When CuNi₉O₁₀ in No. 2 is calculated with r²SCAN+U, the theoretical density is 6.80 g/cm^3 and the energy relative to the most stable decomposition products is 20 meV/atom.
When Oᵢ in rutile tin(IV) oxide in No. 136 (at the chemical potential limit most favorable to the defect) is calculated with r²SCAN with HSE06 band edges, the formation energy ΔE_f with the Fermi level at the center of the bandgap is 3.71 eV.
We ran r²SCAN on CaRh₂Sn₂ in No. 129 and found that its ⟨V_Bader⟩(Ca) is 14.6 Å³, its ⟨V_Bader⟩(Rh) is 23.8 Å³ and its ⟨V_Bader⟩(Sn) is 22.2 Å³.
We ran r²SCAN on MgZn3S2Te2 in C2 (+0.8% uniaxial strain along [100]) and found that its wavenumber of the lowest-lying optical phonon at the Brillouin zone centre (negative if imaginary) is 69.30 1/cm.
When YbAuSb in No. 186 is calculated with r²SCAN + spin-orbit coupling (remark: The undoped crystal's own electrons and holes change the coefficient by 10 μV/K or more up to 10²¹ per cm³ at 300 K, up to 10²¹ at 600 K and up to 10²¹ at 900 K, and the second set's often at heavier doping and lower temperature too. Those values, of which some even have their sign reversed, hang on the overlap, and on giving electrons and holes the same relaxation time. r2SCAN can close a real gap), the σ_a/τ (undoped, 300 K) is 43 ×10¹⁸ per Ω m s, the σ_a/τ (undoped, 600 K) is 69 ×10¹⁸ per Ω m s, the σ_a/τ (undoped, 900 K) is 110 ×10¹⁸ per Ω m s, the intrinsic electrical conductivity in the c direction divided by the relaxation time at room temperature is 18 ×10¹⁸ per Ω m s, the intrinsic electrical conductivity in the c direction divided by the relaxation time at 600 K is 26 ×10¹⁸ per Ω m s and the intrinsic electrical conductivity in the c direction divided by the relaxation time at 900 K is 45 ×10¹⁸ per Ω m s.
We ran MACE-MPA-0 (machine-learned potential) on Cd₅STe₂Se₂ in No. 12 (remark: doubtful: the cell and its end members may not have kept one structure) and found that its ΔE_mix vs. I4/m Cd₅SSe₄ and I4/m Cd₅STe₄ is 11.53 meV/atom.
When TaPt₂Se₃Te₃ in No. 8 is calculated with HISS, the density of states within about 0.2 eV of the Fermi energy is 0.370 states/eV per atom.
When MgTaSn in No. 129 is calculated with r²SCAN, the N(E_F) with SOC is 0.37 per eV per atom.
We ran r²SCAN+rVV10 on a (0 4 1) slab of zirconium pentatelluride in No. 63 and found that its surface energy γ is 0.23 J/m^2.
When HfZrSe₆ in No. 6 is calculated with r²SCAN+rVV10, the G is 23.5 GPa, the modulus of elasticity is 58.5 GPa, the Poisson coefficient is 0.25, the theoretical density is 6.47 g/cm^3, the bulk modulus is 34.8 GPa and the Ranganathan–Ostoja-Starzewski anisotropy index is 2.3.
When VFe₅Al₂ in No. 166 is calculated with HSE06, the calculated energy band gap is 0.00 eV.
We ran r²SCAN0+SOC on RbNaBr2 in R-3m and found that its volume per atom is 33.1 Å3/atom.
When holes in rutile MgF2 in P42/mnm is calculated with PBEsol on HSE06 bands (remark: At their thermal speed the carriers would travel less than 0.5 nm between collisions, so transport in bands, which the calculation assumes, doesn't hold), the carrier drift mobility (300 K) is 3.5 cm²/Vs, the weighted mobility μ_w at room temperature is 19 cm²/Vs, the diffusion constant at room temperature is 0.090 cm²/s, the momentum relaxation time at room temperature is 6.5 fs, the percent of resistivity from LA and TA phonons (rounded to the nearest 5%) is 0.00 and the m*_cond(300 K) is 3.3 m_0.
We ran HSE06+D3 on Cd4(NO3)F7 in Pcca and found that its calculated energy band gap is 3.55 eV.
We ran r²SCAN+rVV10 on CdZnSe₂ in No. 115 and found that its magnetization M is 0.00 μB/atom.
When Rb₂LaNpO₆ in No. 225 is calculated with r²SCAN, the principal component of the electric field gradient at the rubidium site is 0.00 ×10²¹ V/m², the principal component of the electric field gradient at the lanthanum site is 0.00 ×10²¹ V/m², the principal component of the electric field gradient at the neptunium site is 0.00 ×10²¹ V/m², the principal component of the electric field gradient at the oxygen site is 3.10 ×10²¹ V/m², the quadrupole asymmetry parameter for oxygen is 0.00 and the magnitude of e²qQ/h at the O site is 1.92 MHz.
We ran r²SCAN on Li₅BiO₅ in No. 12 and found that its volume per atom is 10.5 Å3/atom. When Li5BiO5 (Cm) is measured, the volume is 10.52 Å³/atom (diffraction).
We ran r²SCAN on Heusler ScNi2Sn in Fm-3m and found that its E_f is -0.53 eV atom⁻¹.
We ran PBE0 on a nearest-neighbor Mg_Zr–La_Zr pair in monoclinic zirconium oxide in No. 14 (remark: the host may rearrange around La_Zr–Mg_Zr(0); the host may rearrange around La_Zr–Mg_Zr(-1)) and found that its acceptor ionization energy (0/-1) is 1.33 eV.
When the (130) surface of K3Er2RhS6 in C2/m is calculated with r²SCAN, the surface energy γ is 0.61 J/m^2.
We ran r²SCAN+rVV10 on BaAu₂P in No. 119 and found that its unscreened Drude ħω_p is 3.32 eV, its smallest eigenvalue of the unscreened plasma frequency tensor is 2.77 eV, its lowest bulk plasmon energy is 11.99 eV, its fraction of incident sunlight absorbed by an opaque specimen is 63 %, its T_vis of a 10 nm film is 48 % and its energy width ΔE of the hyperbolic window is 0.13 eV.
When a MoB (001)/Bi (0001) junction is calculated with r²SCAN+rVV10, the ideal work of separation (W_sep) is 1.03 J/m^2, the shortest distance across the interface is 2.46 angstrom and the Φ(film) − Φ(substrate) is 0.550 eV.
When Sc₅Co₄Ni in No. 123 is calculated with rMS-RPBEl (remark: doubtful: it includes the strain energy of another functional's geometry), the E_f is -0.38 eV atom⁻¹.
We ran BEEF-vdW on layered perovskite SRO214 in No. 139 and found that its calculated energy band gap is 0.00 eV.